Calculations on SrMnGeO5 (C2/c) with PET-OMat, harmonic, on a structure that the potential relaxed and DFT didn't yield a ratio of the lowest phonon gap's upper edge to its lower (1 if there is no gap) by a learned potential of 1, a zero-point energy by a learned potential of 66.2 meV per atom and a vibrational entropy at 298 K by a learned potential of 154.4 J/(mol K).

With r2SCAN meta-GGA, we obtain for Sc3In7 (C2/m) an energy above hull of 10 meV/atom, a cohesive energy of 3.32 eV/atom, a states at Fermi level of 0.51 per eV per atom, an unenhanced Sommerfeld coefficient of 12.0 mJ/(mol K²) and a density of 6.87 g/cm³.

Calculations on LaMnSiN (P4/nmm) (-2.4% uniaxial strain along [001]) with PBEsol+DMFT yield an electronic heat capacity coefficient γ of 30.720 mJ/(mol K²).

With r2SCAN meta-GGA, we obtain for Ta5W3 (P4/mmm) a vibrational entropy (50 K) of 26.4 J/(mol K), a vibrational entropy (100 K) of 98.4 J/(mol K), a vibrational entropy (200 K) of 212.8 J/(mol K), a vibrational entropy (298 K) of 287.2 J/(mol K), a vibrational entropy (600 K) of 424.0 J/(mol K) and a vibrational entropy (1000 K) of 524.8 J/(mol K).

Calculations on lonsdaleite (C) (P63/mmc) with r2SCAN meta-GGA yield a mean linear thermal expansion coefficient at 300 K of 1.035 10⁻⁶/K, a mean Grüneisen parameter at 300 K of 0.781, a heat capacity at constant pressure at 300 K of 6.129 J/(mol K) and an entropy at 298.15 K of 2.320 J/(mol K). In the lab, C (Fd-3m) shows a linear thermal expansion coefficient of 1 10⁻⁶/K (293 K, selected literature value). In the lab, C (diamond, Fd-3m) shows a Grüneisen parameter of 1.1 (derived from expansion, compressibility and heat capacity) and a heat capacity of 6.07 J/(mol K) (298 K). In the lab, C (hexagonal (α), P63/mmc) shows a standard entropy of 6 J/(mol K).

With r2SCAN meta-GGA, we obtain for Ag2Au9Sb (P4/mmm) an energy above hull of 52 meV/atom, a cohesive energy of 3.25 eV/atom, a states at Fermi level of 0.28 per eV per atom, an unenhanced Sommerfeld coefficient of 7.8 mJ/(mol K²), a density of 16.12 g/cm³ and a formation energy with spin-orbit coupling of 0.012 eV/atom.

Calculations on beta-IrSn4 with r2SCAN meta-GGA yield an energy above hull of 29 meV/atom, a cohesive energy of 4.18 eV/atom, a states at Fermi level of 0.33 per eV per atom, an unenhanced Sommerfeld coefficient of 3.90 mJ/(mol K²), a density of 9.55 g/cm³ and a formation energy with spin-orbit coupling of -0.139 eV/atom. In experiments on IrSn4 (I41/acd), the Sommerfeld coefficient is 5.5 mJ/(mol K²) (below 2.5 K, by specific heat, on a single crystal).

With r2SCAN meta-GGA, we obtain for CuPdSrZn (R3m) an energy above hull of 23 meV/atom, a cohesive energy of 3.22 eV/atom, a states at Fermi level of 0.39 per eV per atom, an unenhanced Sommerfeld coefficient of 3.72 mJ/(mol K²) and a density of 6.26 g/cm³.

Calculations on Al2NiSe4 (C2/m) with PBEsol+DMFT (remark: not the ground state) yield an electronic heat capacity coefficient γ of 15.386 mJ/(mol K²).

Calculations on GeN2OSi (P21) with r2SCAN meta-GGA yield an isochoric heat capacity (50 K) of 6.5 J/(mol K), an isochoric heat capacity (100 K) of 24.5 J/(mol K), an isochoric heat capacity (200 K) of 54.5 J/(mol K), an isochoric heat capacity (298 K) of 75.5 J/(mol K), an isochoric heat capacity (600 K) of 106.0 J/(mol K) and an isochoric heat capacity (1000 K) of 117.0 J/(mol K).

With PBEsol+DMFT, we obtain for Ge2LaRu2Zn (P4mm) an electronic heat capacity coefficient γ of 5.832 mJ/(mol K²).

Calculations on SbVZr (I4/mmm) with PBEsol+DMFT yield an electronic heat capacity coefficient γ of 5.160 mJ/(mol K²).

With PBEsol+DMFT, we obtain for GeNi3S4 (Pmm2) an electronic heat capacity coefficient γ of 24.720 mJ/(mol K²).

Calculations on AgPdTe3 (P-1) with r2SCAN+rVV10 yield an energy above hull of 57 meV/atom, a cohesive energy of 3.20 eV/atom, a states at Fermi level of 0.37 per eV per atom, an unenhanced Sommerfeld coefficient of 4.40 mJ/(mol K²), a density of 7.64 g/cm³ and a formation energy with spin-orbit coupling of -0.174 eV/atom.

With r2SCAN meta-GGA, we obtain for Pd2Cu3Ag2 (C2/m) an energy above hull of 53 meV/atom, a cohesive energy of 3.70 eV/atom, a states at Fermi level of 0.28 per eV per atom, an unenhanced Sommerfeld coefficient of 4.62 mJ/(mol K²) and a density of 10.39 g/cm³.

Calculations on Ra2CdOsO6 (Fm-3m) with r2SCAN meta-GGA yield an energy above hull of 0.0 meV/atom, a cohesive energy of 4.94 eV/atom, a states at Fermi level of 0.51 per eV per atom, an unenhanced Sommerfeld coefficient of 12.1 mJ/(mol K²), a density of 9.45 g/cm³ and a formation energy with spin-orbit coupling of -2.025 eV/atom.